Calculated properties

r2SCAN+SOC run on MgLaAgGe2 (space group No. 22) finished: calculated band gap = 0.00 eV
r2SCAN run on Ti2Co3Ni3 (space group No. 47) finished: calculated band gap = 0.00 eV
HSE06+D3(BJ) run on C6H10INO2 (space group No. 2), at 8 gigapascals finished: calculated band gap = 5.01 eV
r2SCAN run on FePd6Au3 (space group No. 11) finished: calculated band gap = 0.00 eV
DD-RSH-CAM run on ZnTe finished: calculated band gap = 2.60 eV [experimental value: band gap 2.26 eV]
DD-r2SCANH with spin-orbit coupling run on pyrochlore Y2Ge2O7 finished: calculated band gap = 6.39 eV
HSE06 run on ScRu2BP (space group No. 63), at the lattice parameters of YRu2BP finished: calculated band gap = 0.00 eV
HSE06 run on Cu2S (space group No. 62) finished: calculated band gap = 0.85 eV [experimental value: Cu2S (P21/c): band gap 1.2 eV (indirect)]
HSE06 run on Re2MoS6, nanosheet finished: calculated band gap = 0.00 eV
r2SCAN run on Zr4BN3 (space group Pm-3m) finished: calculated band gap = 0.00 eV
HSE06+D3(BJ) run on Sb2Te3 (space group No. 42) finished: calculated band gap = 0.35 eV [experimental value: Sb2Te3 (layered quintuple-layer structure, R-3m): band gap 0.2 eV (scanning tunneling spectroscopy)]
HSE06 run on Ca2NBr (space group No. 166) finished: calculated band gap = 3.55 eV
HSE06 run on LaRu2GeSi (space group No. 107) finished: calculated band gap = 0.00 eV
HSE06 run on Sb4AlNAs4 (space group No. 82) (remark: doubtful) finished: calculated band gap = 0.31 eV
HISS run on Ba3SnO4 (space group No. 139) (remark: doubtful) finished: calculated band gap = 0.26 eV
DD-r2SCANH run on LaLuO3 (space group No. 187) finished: calculated band gap = 4.51 eV [experimental value: LaLuO3 (Pnma): optical gap 5.6 eV (at an unstated temperature, on a single crystal)]